Calculated properties

## ReZrSc₂C₄ (space group #71)
r2SCAN+rVV10 results
formation energy: -0.5 eV/atom

## BiInTe3 (space group R-3m)
r2SCAN+rVV10 results
formation energy: -0.3 eV/atom

## H₇O₁₇K₃S₄ (space group #1)
r2SCAN+rVV10 results
formation energy: -1.5 eV/atom

## vaterite CaCO₃ (Ama2 model)
DFT-r2SCAN results
formation energy: -2.4 eV/atom
measured: CaCO3 (marble (calcite), R-3c): formation enthalpy = -1207 kJ/mol (298 K)

## NbMo2O6 (space group P42/mnm)
DFT-PBEsol results
formation energy: -2.2 eV/atom

## SnAuY (space group #186)
DFT-PBE results
formation energy: -0.8 eV/atom

## NaLi3I4 (space group R-3m)
r2SCAN+rVV10 results
formation energy: -1.4 eV/atom

## β-brass (CuZn) (space group Pm-3m)
PBE+D3(BJ) results
formation energy: -0.1 eV/atom
measured: formation enthalpy = -23.9 kJ/mol, or -0.124 eV/atom

## BeO (space group Pnma)
DFT-r2SCAN results
formation energy: -2.9 eV/atom
measured: BeO (α, P63mc): formation enthalpy = -145.4 kcal/mol, or -3.153 eV/atom (298 K)

## K3AgBr4 (space group Pm-3m)
DFT-PBE results
formation energy: -1.4 eV/atom

## Se₄S₅ (space group #5)
r2SCAN+rVV10 results
formation energy: 0.0 eV/atom

## Zr₄P₃Te₂ (space group #166)
DFT-PBEsol results
formation energy: -1.3 eV/atom

## MgF₂ (space group #12)
r2SCAN+rVV10 results
formation energy: -3.8 eV/atom
measured: MgF2 (P42/mnm): formation enthalpy = -1120 kJ/mol (298 K)

## Y₂BaSi₂O₇F₂ (space group #2)
r2SCAN+rVV10 results
formation energy: -3.7 eV/atom

## RuBi₃I₂ (space group #12)
r2SCAN+rVV10 results
formation energy: -0.2 eV/atom

## AlLiSi₂O₆ (space group #72)
DFT-r2SCAN results
formation energy: -3.0 eV/atom
measured: AlLiSi2O6 (α-spodumene, C2/c): formation enthalpy = -3053.5 kJ/mol (298.15 K)

## Pt₃O₁₁N₂ (space group #149)
r2SCAN+D4 results
formation energy: -0.4 eV/atom

## Ga2NP (space group Pmc21)
PET-OMat-S (machine-learned potential) results
formation energy: -0.3 eV/atom

## GeAsSe (space group #12)
r2SCAN+D4 results
formation energy: -0.2 eV/atom

## LaCd2O2(AsO4) (space group Cmc21)
DFT-r2SCAN results
formation energy: -2.0 eV/atom

## Mn₂NaO₃ (space group #71)
DFT-r2SCAN results
formation energy: -2.0 eV/atom

## MoRhCo2 (space group P4/mmm)
DFT-PBE results
remark: doubtful: it includes the strain energy of another functional's geometry
formation energy: 0.0 eV/atom

## Al₂InBSb₄ (space group #156)
DFT-PBE results
formation energy: 0.2 eV/atom

## MoZr₂C (space group #194)
DFT-PBEsol results
formation energy: -0.2 eV/atom